Calculated properties

Crystal  Symmetry  Case  Theory  Remark  Result  measured
ScZr3Nb2Sn3  P63/mcm, hexagonal  -  a learned potential, quasi-harmonic to first order, on a structure that the potential relaxed and DFT didn't  -  αL (directional avg., 300 K, ML potential) 9.9 ×10⁻⁶ K⁻¹; average linear CTE (300–1000 K, MLIP) 10.2 ×10⁻⁶ K⁻¹; Grüneisen γ (300 K, ML potential) 1.86; MLIP-predicted isochoric thermal pressure coefficient at 300 K 3.55 MPa/K; αa(300 K) from a machine-learned interatomic potential 8.8 ×10⁻⁶ K⁻¹; MLIP-predicted axial thermal expansion coefficient αb at 300 K 8.8 ×10⁻⁶ K⁻¹  -
cubic BAs  F-43m  at 5 GPa  PBEsol  -  calculated bandgap energy 1.1 eV  BAs (cubic (zinc blende), F-43m) at ambient pressure: band gap = 1.82 eV (single crystal, 300 K, UV-visible absorption)
VZrTiN3  I4mm, tetragonal  -  PET-OMAD-S (machine-learned potential)  -  bulk modulus B 254 GPa  -
LuAg2  I4/mmm, tetragonal  -  PBEsol  without LO-TO splitting  highest-frequency Γ mode without LO–TO splitting 142 cm⁻¹  -